crystal	space group	case	theory	remark	result	experiment
In6P5As	Pm	-	M08-SO	-	computed widest gap near the Fermi level 2.583 eV; computed gap between filled and empty levels 2.583 eV	-
K2Cr2O7	C2/c	neutral O vacancy (site 4 of 4), 44-atom cell	r2SCAN	doubtful: the cell isn't fully relaxed	computed widest gap near the Fermi level 1.053 eV; computed gap between filled and empty levels 1.053 eV	-
silver tetraiodozincate (Ag2ZnI4)	Pmn2_1	Li-on-Zn substitution (Li(Zn)), 1 in 4	HSE06	doubtful: a missing or small moment may come from starting with too little spin, or none	computed widest gap near the Fermi level 3.228 eV; computed gap between filled and empty levels 0.000 eV	-
lead(II) oxide (PbO)	P4/nmm	Ta-on-Pb substitution (Ta(Pb)), 12.5% Ta	TM	doubtful	computed widest gap near the Fermi level 0.516 eV	undoped PbO (litharge (α, tetragonal), P4/nmm): band gap 1.9 eV
RuYb2H6	Fm-3m	neutral Yb vacancy (V(Yb)), 36-atom cell	PBEsol	4f levels left out; 4f moments left out	computed widest gap near the Fermi level 1.988 eV; computed gap between filled and empty levels 0.000 eV	-
LiCNS	Pnma	-	B1WC	-	computed widest gap near the Fermi level 4.721 eV; computed gap between filled and empty levels 4.721 eV	-
Al3As2Sb	P1	Sn-on-Al substitution (Sn(Al)) (site 4 of 6), 1 in 12	r2SCAN	-	computed widest gap near the Fermi level 0.669 eV; computed gap between filled and empty levels 0.000 eV	-
LiNbO3-type zinc metastannate	-	Ge-on-O substitution (Ge(O)), 1 in 24	HSE06	-	computed widest gap near the Fermi level 1.616 eV; computed gap between filled and empty levels 1.103 eV	undoped ZnSnO3 (R3c): band gap 3.4 eV
potassium tantalate (KTaO3)	C2/m	neutral K vacancy (V(K)), 30-atom cell	HSE06	-	computed widest gap near the Fermi level 2.850 eV; computed gap between filled and empty levels 2.443 eV; net spin moment of the cell 1 μB; largest spin moment on one atom 0.494 μB	undoped KTaO3 (perovskite, Pm-3m): band gap 3.5 eV
ordered MoS1.5Se0.5	R3m	neutral Se vacancy (V(Se)) (site 1 of 2), 36-atom cell	HSEsol	-	computed widest gap near the Fermi level 0.637 eV; computed gap between filled and empty levels 0.637 eV	MoS1.5Se0.5 (alloy, P63/mmc): optical gap 1.79 eV (1 layer, photoluminescence)
Zn4S2SeTe	P-4m2	O-on-S substitution (O(S)), 1 in 8	r2SCAN	-	computed widest gap near the Fermi level 0.922 eV; computed gap between filled and empty levels 0.922 eV	-
Bi2ScS4Br	C2/m	Cl-on-Br substitution (Cl(Br)), 1 in 6	HSE12s	doubtful: the step to a band edge, which was taken from another method's bands, may not hold here	computed widest gap near the Fermi level 2.814 eV; computed gap between filled and empty levels 2.814 eV	-
ZnAg5Nb2S8	C222	far pair	LDA	doubtful: a missing or small moment may come from starting with too little spin, or none	computed widest gap near the Fermi level 1.136 eV; computed gap between filled and empty levels 0.000 eV	-
AgRb5As2	R-3m	-	HSE06	-	computed widest gap near the Fermi level 1.080 eV; computed gap between filled and empty levels 1.080 eV	-
Al3InZn2O8	R-3m	-	HSE06	-	computed widest gap near the Fermi level 4.593 eV; computed gap between filled and empty levels 4.593 eV	-
Cd2Mg2S3Te	P3m1	-	HSE06	-	computed widest gap near the Fermi level 1.054 eV; computed gap between filled and empty levels 1.054 eV	-